r²SCAN run on Na5Ho4Si4O16F (I-4) finished: phonon contribution to the entropy (T = 50 K) = 39 J/(mol K), phonon contribution to the entropy (T = 100 K) = 153 J/(mol K), phonon contribution to the entropy (T = 200 K) = 399 J/(mol K), phonon contribution to the entropy (T = 298 K) = 600 J/(mol K), phonon contribution to the entropy (T = 600 K) = 1035 J/(mol K), phonon contribution to the entropy (T = 1000 K) = 1395 J/(mol K)
r²SCAN run on CaBiO2Cl (P2_1/m) finished: phonon contribution to the entropy (T = 50 K) = 16.5 J/(mol K), phonon contribution to the entropy (T = 100 K) = 47.0 J/(mol K), phonon contribution to the entropy (T = 200 K) = 101.0 J/(mol K), phonon contribution to the entropy (T = 298 K) = 141.0 J/(mol K), phonon contribution to the entropy (T = 600 K) = 221.0 J/(mol K), phonon contribution to the entropy (T = 1000 K) = 283.5 J/(mol K)
r²SCAN run on cesium hexafluoroaurate (CsAuF6) (R-3) finished: phonon contribution to the entropy (T = 50 K) = 53.6 J/(mol K), phonon contribution to the entropy (T = 100 K) = 110.4 J/(mol K), phonon contribution to the entropy (T = 200 K) = 196.0 J/(mol K), phonon contribution to the entropy (T = 298 K) = 258.4 J/(mol K), phonon contribution to the entropy (T = 600 K) = 384.0 J/(mol K), phonon contribution to the entropy (T = 1000 K) = 482.4 J/(mol K)
r²SCAN run on monoclinic calcium pyroniobate (Ca2Nb2O7) finished: phonon contribution to the entropy (T = 50 K) = 10 J/(mol K), phonon contribution to the entropy (T = 100 K) = 47 J/(mol K), phonon contribution to the entropy (T = 200 K) = 138 J/(mol K), phonon contribution to the entropy (T = 298 K) = 213 J/(mol K), phonon contribution to the entropy (T = 600 K) = 380 J/(mol K), phonon contribution to the entropy (T = 1000 K) = 513 J/(mol K); vs experimental value: standard entropy 212.4 J/(mol K) (298.15 K, relaxation calorimetry)